Calculated properties

In the lab, ZnCu (Pm-3m) shows a volume of 12.77 Å³/atom (diffraction). At the SevenNet-0 (machine-learned potential) level, beta-brass (ZnCu) shows a volume of 13.0 A^3/atom. At the PET-OMAD-S (machine-learned potential) level, ordered BaTe0.75S0.25 (Pm-3m) shows a volume of 39.6 A^3/atom. At the DFT-r2SCAN level, AlTaCN (P3m1) shows a volume of 12.5 A^3/atom. At the r2SCAN0 level, MgCaCs2F6 (P6_3/mmc) shows a volume of 16.9 A^3/atom.